Simulation summary

r²SCAN+rVV10 run on monoclinic GaNi2CaO6 (space group C2, No. 5) (remark: the magnetic order is undecided) finished: maximum local magnetic moment = 0.79 Bohr magnetons, magnetisation μ0M = 0.10 T, ferromagnetic stabilization energy relative to the lowest competing magnetic order = 0.0 meV per magnetic atom
HSE06 hybrid DFT run on trigonal Bi2CsF7 (space group P-3m1, No. 164) finished: calculated minimum direct energy gap = 6.77 eV
DFT (PBEsol) run on cristobalite-type boron orthophosphate (space group I-4, No. 82) finished: arithmetic mean of the Voigt and Reuss shear moduli = 59.66 GPa, E_Hill = 132.5 GPa, elastic stiffness coefficient c11 = 144.4 GPa, elastic stiffness coefficient c12 = -37.96 GPa, elastic stiffness coefficient c13 = 43.67 GPa
HSE06@PBE run on cubic cadmium difluoride finished: calculated E_gap = 5.09 eV [measured: band gap = 7.8 eV (an indirect gap, at an unstated temperature)]
vdW-DF-cx run on monoclinic In2MgO2Cl4 (space group C2/m, No. 12) finished: magnetization M = 0.00 μ_B/atom
r²SCAN+rVV10 run on Mg2CrNbO6 (space group R3) finished: ρ_calc = 4.65 g/cm^3, decomposition energy ΔEd (compound minus competing phases) = 49 meV atom⁻¹, cohesive energy of the solid = 5.99 eV atom⁻¹
DFT (PBEsol) run on rock-salt barium monoselenide finished: arithmetic mean of the Voigt and Reuss shear moduli = 22.82 GPa, E_Hill = 57.63 GPa, elastic stiffness coefficient c11 = 93.95 GPa, elastic stiffness coefficient c12 = 13.73 GPa, elastic stiffness coefficient c44 = 15.35 GPa, isotropic Poisson ratio (VRH) = 0.263
r2SCAN meta-GGA run on Eu2Pd2Cd (space group Immm) finished: ρ_calc = 8.74 g/cm^3, decomposition energy ΔEd (compound minus competing phases) = -1 meV atom⁻¹, cohesive energy of the solid = 3.40 eV atom⁻¹, electronic density of states at the Fermi level N(EF) = 0.68 per eV per atom